Computed values

## Al$_2$CdSe$_2$S$_2$ in C2, ion: Mn2+
a hybrid's calculation of manganese's light (HSE06 ΔSCF on r²SCAN+U's structure, scaled to measurement) results
photon energy of Mn(II) emission: 2.09 eV

## ZnCaSrF$_6$ in Cmc2$_1$, ion: Mn2+, site: Ca
a hybrid's calculation of manganese's light (HSE06 ΔSCF on r²SCAN+U's structure, scaled to measurement) results
photon energy of Mn(II) emission: 2.36 eV

## matlockite-type calcium fluorochloride
a hybrid's calculation of manganese's light (HSE06 ΔSCF on r²SCAN+U's structure, scaled to measurement) results
photon energy of Mn(II) emission: 2.07 eV

## defect chalcopyrite cadmium thiogallate in I$\bar{4}$
a hybrid's calculation of manganese's light (HSE06 ΔSCF on r²SCAN+U's structure, scaled to measurement) results
photon energy of Mn(II) emission: 2.05 eV

## SrCdZnF6 in Aea2, ion: Mn2+, site: Cd
a hybrid's calculation of manganese's light (HSE06 ΔSCF on r²SCAN+U's structure, scaled to measurement) results
photon energy of Mn(II) emission: 2.35 eV